Simulation summary

Q: What does PBEsol+DMFT give for CoRu$_{2}$Si (F$\bar{4}$3m)?
A: The electronic heat capacity coefficient γ is 93.80 mJ/(mol K²).

Task: estimate the r²SCAN+U result for Mn$_{3}$O$_{14}$P$_{4}$Sr (P2$_{1}$/c).
Answer: isochoric heat capacity (50 K) 59 J/(mol K), isochoric heat capacity (100 K) 163 J/(mol K), isochoric heat capacity (200 K) 290 J/(mol K), isochoric heat capacity (298 K) 367 J/(mol K), isochoric heat capacity (600 K) 477 J/(mol K) and isochoric heat capacity (1000 K) 519 J/(mol K)

Task: estimate the DFT (r2SCAN) result for NbWZn$_{4}$ (F$\bar{4}$3m).
Answer: energy above hull 49 meV/atom, cohesive energy 3.47 eV/atom, states at Fermi level 0.38 per eV per atom, unenhanced Sommerfeld coefficient 5.40 mJ/(mol K²), density 10.56 g/cm³ and formation energy with spin-orbit coupling -0.083 eV/atom

Task: estimate the r²SCAN, harmonic, at constant volume result for Zn2AlO2N (Cc).
Answer: harmonic heat capacity at 298 K by r2SCAN 109.2 J/(mol K)

Q: What does DFT-PBEsol give for hafnium(IV) oxide (HfO2) (P4$_{2}$/nmc) (at 5 gigapascals)?
A: The lowest optical phonon at the zone centre (negative if imaginary) is 110.0 cm⁻¹, the mean linear thermal expansion coefficient at 300 K is 8.578 10⁻⁶/K, the thermal expansion coefficient across the c axis at 300 K is 7.509 10⁻⁶/K, the thermal expansion coefficient along the c axis at 300 K is 10.71 10⁻⁶/K, the mean Grüneisen parameter at 300 K is 2.002 and the heat capacity at constant pressure at 300 K is 56.85 J/(mol K).
When HfO2 (P21/c) at ambient pressure is measured, the heat capacity is 60.3 J/(mol K) (298.15 K, evaluated compilation). When HfO2 (monoclinic, P21/c) at ambient pressure is measured, the linear thermal expansion coefficient is 5.85 10⁻⁶/K (298 to 1273 K) and the linear thermal expansion coefficient is 6.5 10⁻⁶/K (273 to 673 K). When HfO2 (phase not stated) at ambient pressure is measured, the linear thermal expansion coefficient is 6.8 10⁻⁶/K.

Task: estimate the DFT (r2SCAN) result for Mg$_{2}$Pd$_{2}$Sr (I4/mmm).
Answer: energy above hull 73 meV/atom, cohesive energy 3.22 eV/atom, states at Fermi level 0.46 per eV per atom, unenhanced Sommerfeld coefficient 5.40 mJ/(mol K²) and density 5.17 g/cm³

Q: What does PBEsol+DMFT give for TiNiP (Pnma)?
A: The electronic heat capacity coefficient γ is 5.505 mJ/(mol K²).

Task: estimate the PBEsol+DMFT result for Rh$_{4}$Sc (I4/m).
Answer: electronic heat capacity coefficient γ 15.900 mJ/(mol K²)

Task: estimate the DFT (r2SCAN) result for Cr$_{3}$Ru (P4/mmm).
Answer: energy above hull 122 meV/atom, cohesive energy 4.07 eV/atom, states at Fermi level 0.89 per eV per atom, unenhanced Sommerfeld coefficient 8.36 mJ/(mol K²) and density 8.23 g/cm³

Task: estimate the DFT (r2SCAN) result for AgSSe$_{2}$Y$_{4}$ (P2/m).
Answer: energy above hull 52 meV/atom, cohesive energy 5.03 eV/atom, states at Fermi level 0.60 per eV per atom, unenhanced Sommerfeld coefficient 11.36 mJ/(mol K²) and density 5.68 g/cm³

Q: What does DFT (r2SCAN) give for magnesium metagermanate ilmenite (MgGeO3)?
A: The vibrational entropy (50 K) is 1.5 J/(mol K), the vibrational entropy (100 K) is 10.0 J/(mol K), the vibrational entropy (200 K) is 39.0 J/(mol K), the vibrational entropy (298 K) is 69.0 J/(mol K), the vibrational entropy (600 K) is 140.5 J/(mol K) and the vibrational entropy (1000 K) is 200.5 J/(mol K).
Experimentally, MgGeO3 (phase not stated) has a standard entropy of 70.5 J/(mol K) (298 K).

Q: What does DFT (r2SCAN) give for CoNi$_{3}$Pd (P2$_{1}$/m)?
A: The energy above hull is 88 meV/atom, the cohesive energy is 4.49 eV/atom, the states at Fermi level is 1.19 per eV per atom, the unenhanced Sommerfeld coefficient is 14.05 mJ/(mol K²) and the density is 9.77 g/cm³.

Task: estimate the PBEsol+DMFT result for AlMo$_{3}$Pt$_{12}$ (P4/mmm) (same cell size and shape as Cr$_{3}$Pt$_{12}$Al).
Answer: electronic heat capacity coefficient γ 75.62 mJ/(mol K²)

Task: estimate the DFT (r2SCAN) result for B$_{2}$Co$_{3}$Ta (Imma).
Answer: energy above hull 39 meV/atom, cohesive energy 6.13 eV/atom, states at Fermi level 0.48 per eV per atom, unenhanced Sommerfeld coefficient 6.84 mJ/(mol K²), density 10.91 g/cm³ and formation energy with spin-orbit coupling -0.381 eV/atom

Q: What does DFT (r2SCAN) give for As$_{9}$Ge$_{3}$Ni$_{4}$ (Cm)?
A: The energy above hull is 53 meV/atom, the cohesive energy is 3.67 eV/atom, the states at Fermi level is 0.26 per eV per atom, the unenhanced Sommerfeld coefficient is 9.8 mJ/(mol K²) and the density is 6.57 g/cm³.

Q: What does DFT (r2SCAN) give for Al$_{2}$S$_{2}$Se (Imm2)?
A: The lowest optical phonon at the zone centre (negative if imaginary) is 64.41 cm⁻¹, the mean linear thermal expansion coefficient at 300 K is 7.693 10⁻⁶/K, the mean Grüneisen parameter at 300 K is 0.516, the heat capacity at constant pressure at 300 K is 107.10 J/(mol K) and the entropy at 298.15 K is 129.15 J/(mol K).